First-principles data

Calculations on silver chromium diselenide (AgCrSe2) in R3m with r2SCAN meta-GGA yield a Curie point of 73 K, a mean-field ordering temperature of 191 K, a Weiss constant θ of 191 K and a total magnon bandwidth W_mag of 57 meV. Measurements on AgCrSe2 (R3m) find a Curie-Weiss temperature of 75 K (from the magnetic susceptibility, on a single crystal).
Calculations on YCrBr6 in C2 with r2SCAN+U+rVV10 yield a Curie point of 3.0 K, a mean-field ordering temperature of 5.0 K and a Weiss constant θ of 5.0 K.
Calculations on Ni3VSeS3 in R3m with r2SCAN meta-GGA yield a Curie point of 256 K, a mean-field ordering temperature of 475 K, a Weiss constant θ of 475 K and a total magnon bandwidth W_mag of 469 meV.
With r2SCAN meta-GGA, we obtain for V4Ru3Ir in Pmmm a Curie point of 575 K, a mean-field ordering temperature of 681 K, a Weiss constant θ of 680 K and a total magnon bandwidth W_mag of 703 meV.
With r2SCAN+U, we obtain for ScTi2O5 in Cc a Curie point of 25 K, a mean-field ordering temperature of 49 K, a Weiss constant θ of 49 K, a total magnon bandwidth W_mag of 47 meV, a Dsw of 50 meV Å² and an exchange stiffness A of 0.22 pJ/m.
With r2SCAN+rVV10, we obtain for Rb2RhCl4F2 in C2/m a Curie point of 2.8 K, a mean-field ordering temperature of 4.2 K, a Weiss constant θ of 4.2 K, a total magnon bandwidth W_mag of 4.9 meV, a Dsw of 6.9 meV Å² and an exchange stiffness A of 0.01 pJ/m.
Calculations on ZrTiFe2 in P4/mmm with r2SCAN meta-GGA yield a Curie point of 1010 K, a mean-field ordering temperature of 1280 K and a Weiss constant θ of 1280 K.
With r2SCAN meta-GGA, we obtain for Na4OsO5 in I4 a Curie point of 61 K, a mean-field ordering temperature of 78 K, a Weiss constant θ of 78 K, a total magnon bandwidth W_mag of 36 meV, a Dsw of 97 meV Å² and an exchange stiffness A of 0.65 pJ/m.
Calculations on V2(PO4)3 in P-1 with r2SCAN+U yield a Curie point of 8.6 K, a mean-field ordering temperature of 16 K, a Weiss constant θ of 16 K, a total magnon bandwidth W_mag of 15 meV, a Dsw of 26 meV Å² and an exchange stiffness A of 0.05 pJ/m.
Calculations on FeTcF6 in P-1 with r2SCAN+U yield a Curie point of 79 K, a mean-field ordering temperature of 114 K, a Weiss constant θ of -117 K, a total magnon bandwidth W_mag of 20 meV, a Dsw of 248 meV Å² and an exchange stiffness A of 0.94 pJ/m.